Crystal & Symmetry & Case & Method & Remark & Result & expt. \\
\hline
CdSnAsP & No. 24 & - & HSE06 + spin-orbit coupling & - & ni at 600 K 4.6e+15 cm⁻³; ni at 900 K 1.2e+17 cm⁻³ & - \\
stannic oxide & No. 12 & - & r2SCAN+SOC & - & mean atomic volume 14.0 Å³/atom & SnO2 (P42/mnm): volume 11.92 Å³/atom (diffraction) \\
Ti₂TaPd & No. 123 & - & r2SCAN meta-GGA & - & ε′(633 nm) -7.9; imaginary permittivity ε″ at 633 nm 21 & - \\
Mn₂NiO₈ & No. 147 & - & rVV10 & - & me* 2.28 m₀ & - \\
strontium dioxide & No. 62 & Hᵢ defect, chemical potentials set by the host's decomposition products & r2SCAN with HSE06 band edges & further charges may be stable & formation energy in the +1 charge state with the Fermi level at the valence band maximum 0.77 eV; formation energy in the 0 charge state with the Fermi level at the valence band maximum 0.60 eV; formation energy in the -1 charge state with the Fermi level at the valence band maximum 2.11 eV & - \\
Ta₂Fe₃Pt₄ & No. 12 & - & r2SCAN meta-GGA & - & bulk modulus 230 GPa & - \\
Si₂GeC & No. 115 & - & RPA@r2SCAN & doubtful: the cell and its end members may not have kept one structure & mixing energy relative to SiC and SiGe in the F4̄3m structure 445.7 meV/atom & - \\
Sr₂Pt₄InSb₃ & No. 115 & - & r2SCAN meta-GGA & - & DOS at the Fermi level 0.49 per eV per atom & - \\